Calculated properties

Calculations on Ga2ZnAgBa (space group I-4m2) with r²SCAN+SOC yield an electronic density of states near the Fermi level (within about 0.2 eV) of 0.505 states/eV per atom.

Calculations on the (100) surface of Co3Sn2 (space group Pnma) (ending in Sn over Co) with r2SCAN yield a magnetic moment within the atomic spheres of the uppermost Co atoms of 1.81 μ_B.

With r²SCAN shifted to the HSE06 gap, we obtain for SrMg2MoN4 (space group Pmn21) a lowest photon energy with direct absorption coefficient α_dir ≥ 1 μm⁻¹ of 4.17 eV, a theoretical energy difference ΔE (absorption onset minus band gap) of 0.20 eV, a lowest photon energy with direct absorption coefficient α_dir ≥ 10 μm⁻¹ of 4.26 eV, a direct contribution to the absorption coefficient at 589 nm of 0.00 per μm and a photovoltaic efficiency limit of a 0.5 μm film from direct optical transitions of 0.0 %.

With HSE06+SOC, we obtain for holes in LiMo2O5(AsO4) (space group Pmmn) a Seebeck coefficient α for a doping density of 1e+18/cm³ at 600 K of 799 μV/K, a Seebeck coefficient α for a doping density of 1e+19/cm³ at 600 K of 601 μV/K, a Seebeck coefficient α for a doping density of 1e+20/cm³ at 600 K of 403 μV/K and a Seebeck coefficient α for a doping density of 1e+21/cm³ at 600 K of 209 μV/K.

With r2SCAN, we obtain for Li10N3Cl (space group P-6m2) a theoretical minimum direct band gap of 2.25 eV.

Experimentally, HfB2O5 (P21/c) has a bulk modulus of 223 GPa (single crystal, synchrotron single-crystal X-ray diffraction in a diamond anvil cell). Calculations on beta-HfB2O5 with revTPSS yield a bulk elastic modulus of 231 GPa.

Calculations on K2Rb2CsP4 (space group C2/m) with HSE06 yield a theoretical minimum direct band gap of 0.93 eV.

Calculations on CoK2F6 (space group Fm-3m) with r²SCAN+U yield a pressure derivative of the band gap of -26.6 meV/GPa, a theoretical band gap volume deformation potential of 0.66 eV, a theoretical V(∂Eg^dir/∂V) of 0.51 eV, a volume scaling exponent of the magnetic moment of 0.09 and an incompressibility K of 24.8 GPa.

With r²SCAN+rVV10, we obtain for ScPoI (space group Pmmn) an electron effective mass along [010] of 0.55 mₑ, an effective mass of electrons along the crystallographic a axis of 0.74 mₑ and an effective electron mass in the c direction of 2.0 mₑ.

Calculations on Au6Mg5Sc (space group Immm) with r2SCAN yield an elastic stiffness C44 of 51.4 GPa, an elastic stiffness C55 of 17.9 GPa and an elastic stiffness C66 of 53.4 GPa.

Calculations on Cs2MgH4 (space group Pnma) with r2SCAN yield a one-dimensional r.m.s. amplitude of vibration of cesium atoms at 0 K of 0.054 Å, a one-dimensional r.m.s. amplitude of vibration of magnesium atoms at 0 K of 0.070 Å and a one-dimensional r.m.s. amplitude of vibration of hydrogen atoms at 0 K of 0.183 Å.

With r²SCAN+rVV10, we obtain for amorphous Hf86Zr14 oxynitride with 20% N (remark: a learned potential made the glass) a density of 9.039 g/cm³, a tensile modulus of 144.440 GPa, an average number of nearest neighbors per cation of 6.117, a bond length averaged over all bonds of 2.122 Å and a formation energy E_f of -3.264 eV atom⁻¹.

With r2SCAN, we obtain for IrNiBaP2 (space group I-4m2) a ρλ along the worst axis of 27.5 ×10⁻¹⁶ Ω m².

Calculations on TaTlSe3 (space group Pnma) with HSE06+D3 yield a density of 8.50 g/cm³ and an energy above the lowest-energy combination of other phases of 9 meV atom⁻¹.

With HSE06, we obtain for LaCaNa2F8 (space group Pmmm) a maximum absolute site-projected moment within F spheres of 0.35 μ_B.

With r2SCAN, we obtain for GeVS2 (space group P63/mmc) a Ge 4s PDOS at EF (states/eV/Ge atom) of 0.083, a Ge 4p PDOS at EF (states/eV/Ge atom) of 0.24, a V 3d PDOS at EF (states/eV/V atom) of 0.70 and a S 3p PDOS at EF (states/eV/S atom) of 0.075.

With r2SCAN, we obtain for In7Au (space group Fm-3m) a heat of formation of 0.00 eV atom⁻¹.

With r2SCAN, we obtain for Gd2PuO6 (space group P-3m1) an electron DOS effective mass of 17 mₑ, a NC (300 K) of 1.8e+21 cm⁻³, a spacing of the two lowest conduction bands in the spin channel of the CBM of 0.17 eV, a separation between Ec↑ and Ec↓ of 0.67 eV, a hole eff. mass of 2.5 mₑ and a density of states effective mass of holes of 2.1 mₑ.

With r²SCAN+rVV10, we obtain for Bi2In2Au2Pt (space group C2/m) an elastic stiffness C46 of 8.1 GPa.

With r2SCAN, we obtain for BiMg2AlO6 (space group R3) (remark: signs depend on the cell's orientation) a piezoelectric constant e11 of 0.08 C/m², a piezoelectric constant e14 of 0.00 C/m², a piezoelectric constant e15 of -0.25 C/m², a piezoelectric constant e22 of -0.10 C/m², a piezoelectric constant e31 of 0.23 C/m² and a piezoelectric constant e33 of -0.16 C/m².

Calculations on C7H7NO4 (space group Pna21) with r²SCAN+rVV10 yield a n(N 2p) per atom summed over filled states of 1.9 and a nitrogen 2p band centre (filled states only, valence band top at zero) of -7.96 eV.

Calculations on Fe at the In position (FeIn) in AlInTe3 (space group Cc) (growth conditions most conducive to defect formation) with r²SCAN+rVV10 with HSE06 band edges yield a charge-state 0 formation energy (EF at the VB maximum) of 0.60 eV, a charge-state -1 formation energy (EF at the VB maximum) of 1.22 eV, a charge-state -2 formation energy (EF at the VB maximum) of 2.98 eV and a charge-state -3 formation energy (EF at the VB maximum) of 5.25 eV.

With r²SCAN+U, we obtain for PbNiF6 (space group R-3) an electron DOS effective mass of 0.75 mₑ, a NC (300 K) of 1.6e+19 cm⁻³, a spacing of the two lowest conduction bands in the spin channel of the CBM of 0.98 eV, a hole eff. mass of 11 mₑ, a density of states effective mass of holes of 16 mₑ and an effective density of states for holes at T = 300 K of 1.6e+21 cm⁻³.

Calculations on GaFe2Mn (space group Fm-3m) with PBEsol (remark: not the ground state) yield a frequency of the lowest Γ-point optical mode (negative values denote imaginary frequencies) of 232.9 1/cm.

With r2SCAN, we obtain for Zn4YBa (space group P6/mmm) a mean atoms-in-molecules (AIM) charge on Ba of 1.23 e, a mean atoms-in-molecules (AIM) charge on Y of 1.58 e and a mean atoms-in-molecules (AIM) charge on Zn of -0.70 e.

Calculations on BiTi2 (space group I4/mmm) with r2SCAN yield a shear modulus G of 34.1 GPa, a tensile modulus of 88.8 GPa, a Poisson ratio of 0.30, a density of 7.83 g/cm³, an incompressibility K of 74.2 GPa and a universal anisotropy index A^U of 0.48.

With r²SCAN+rVV10, we obtain for C15H17F2NO (space group P-1) a valence-band separation Ev1 − Ev2 of 0.10 eV.

Calculations on PuPa3Li4Se8 (space group R-3m) with r2SCAN yield a ΔE_hull of 29 meV atom⁻¹, an atomization energy per atom of 4.63 eV atom⁻¹, a density of 7.03 g/cm³ and a heat of formation with spin-orbit effects included of -1.556 eV atom⁻¹.

With PBEsol, we obtain for Al2RhBa (space group R-3m) an electronic density of states near the Fermi level (within about 0.2 eV) of 0.758 states/eV per atom, a mean magnitude of the group velocity on the Fermi surface of 4.950 10⁵ m/s, a polycrystalline shear modulus in the Voigt-Reuss-Hill approximation of 30.87 GPa, a Hill Young's modulus EH of 79.17 GPa, a c11 of 143.1 GPa and a c12 of 42.73 GPa.

Calculations on InZn2Rh (space group I-4m2) with r2SCAN yield an ε2^inter(0.5 eV) of 7.6, an ε2^inter(0.75 eV) of 9.3, an ε2^inter(1 eV) of 14, an ε2^inter(1.25 eV) of 22, an ε2^inter(1.5 eV) of 17 and an ε2^inter(2 eV) of 17.

With r2SCAN, we obtain for Fe2PrGe2 (space group I4/mmm) a bulk elastic modulus of 104 GPa.

With r²SCAN+U+rVV10 shifted to the HSE06 gap, we obtain for CrMgRbCl6 (space group P312) a lowest photon energy with direct absorption coefficient α_dir ≥ 1 μm⁻¹ of 4.22 eV, a theoretical energy difference ΔE (absorption onset minus band gap) of 0.06 eV, a lowest photon energy with direct absorption coefficient α_dir ≥ 10 μm⁻¹ of 4.34 eV, a direct contribution to the absorption coefficient at 589 nm of 0.00 per μm and a photovoltaic efficiency limit of a 0.5 μm film from direct optical transitions of 0.0 %.